Calculated properties

Sc3TiIn4 intermetallic (P4/mmm, #123) by DFT-r2SCAN → average Sc Bader charge 1.22 e, average Ti Bader charge 0.95 e, average In Bader charge -1.15 e
melt-quenched amorphous S47Ge38As15 by DFT-HSE06 (remark: a learned potential made the glass) → calculated band gap (tail states excluded) 2.168 eV
CoZn13 intermetallic (C2/m, #12), (110) face, top layer Zn, then 2 Zn by DFT-r2SCAN → workfunction 4.43 eV
lead cadmium tin selenide Pb2Cd2SnSe5 (R-3m, #166), R-3m atomic arrangement with 25% mixed pairs by PET-OMat-S (machine-learned potential) → Voigt–Reuss–Hill shear modulus 19.02 GPa, E_VRH 50.77 GPa, elastic tensor component C11 73.56 GPa, elastic tensor component C12 39.72 GPa, elastic tensor component C13 39.44 GPa, elastic tensor component C33 76.54 GPa
Sr2RuFeO6 (C2/m) by PET-OMat-S (machine-learned potential) → average volume per atom 12.4 Å³/atom
Al1 B6 O18 Sc1 Sr6 (R-3, #148), B vacancy by r2SCAN with HSE06 band edges → number of unpaired electrons (q = +2) 1, number of unpaired electrons (q = +1) 0.00, number of unpaired electrons (q = 0) 1, number of unpaired electrons (q = -1) 0.00, number of unpaired electrons (q = -2) 1, number of unpaired electrons (q = -3) 0.00
La2Co3Sn intermetallic (R-3m, #166) by DFT-r2SCAN → local magnetic moment on La -0.25 Bohr magnetons, local magnetic moment on Co 1.77 Bohr magnetons
V5Ge3 (P63/mcm), -1% uniaxial strain along [1-100] by DFT-r2SCAN (remark: doubtful) → unit-cell edge length a 7.216 Å, lattice parameter c 4.949 Å, density 6.984 g cm⁻³, average distance from each atom to its closest neighbor 2.472 Å, minimum first-shell coordination distance d_min of Ge 2.463 Å, maximum distance from Ge to its first-shell neighbors 2.962 Å; vs expt.: unstrained V5Ge3 (P63/mcm): a = 7.277, c = 4.963 Å (diffraction)
Na2FeO4 (Cmcm) by r2SCAN+U (remark: has imaginary modes; without LO-TO splitting) → highest-frequency Γ mode without LO–TO splitting 916 cm^-1
Bi2S3 (C2/m) by r2SCAN with spin–orbit coupling (remark: The undoped crystal's own electrons and holes change the coefficient by 10 μV/K or more up to 10¹⁹ per cm³ at 600 K and up to 10²⁰ at 900 K, and the second set's often at heavier doping and lower temperature too. Those values, of which some even have their sign reversed, hang on the gap, and on giving electrons and holes the same relaxation time. r2SCAN usually makes a gap too narrow. HSE06 gives these bands a gap of 0.62 eV) → zero-doping Seebeck coefficient at room temperature in the third most conductive principal direction -371 μV/K, zero-doping Seebeck coefficient at 600 K in the third most conductive principal direction 261 μV/K, zero-doping Seebeck coefficient at 900 K in the third most conductive principal direction 251 μV/K
hexagonal MnFeP (P-62m, #189) by DFT-r2SCAN → shear modulus 111 GPa, Young's modulus 278 GPa, Poisson's ratio σ 0.26, density 6.83 g cm⁻³, inverse volume compressibility 189 GPa, elastic anisotropy (universal index) 0.19
strontium yttrium fluoride SrYF5 (C2/c, #15), Y-on-Sr antisite defect, at the allowed chemical potentials that minimize its formation energy by r2SCAN with HSE06 band edges → E_form (EF at midgap) -2.07 eV
Ag3MnBr2F6 (C2/m) by r2SCAN+U → average volume per atom 16.7 Å³/atom
mercury scandium oxide HgSc2O4 (Fd-3m, #227) by r2SCANh → εs 19.4
Cu1 Ni2 O8 P2 (P2_1/c, #14) by r2SCAN+U shifted to the HSE06 gap → static refractive index n(0) 1.76, ε∞ 3.09, n(589 nm) 1.79, optical anisotropy Δn in the long-wavelength limit 0.093, birefringence at 589 nm 0.108, Abbe no. 37
Rb1 S3 Te1 (P-1, #2) by DFT-HSE06 → calculated VBM–CBM gap 2.20 eV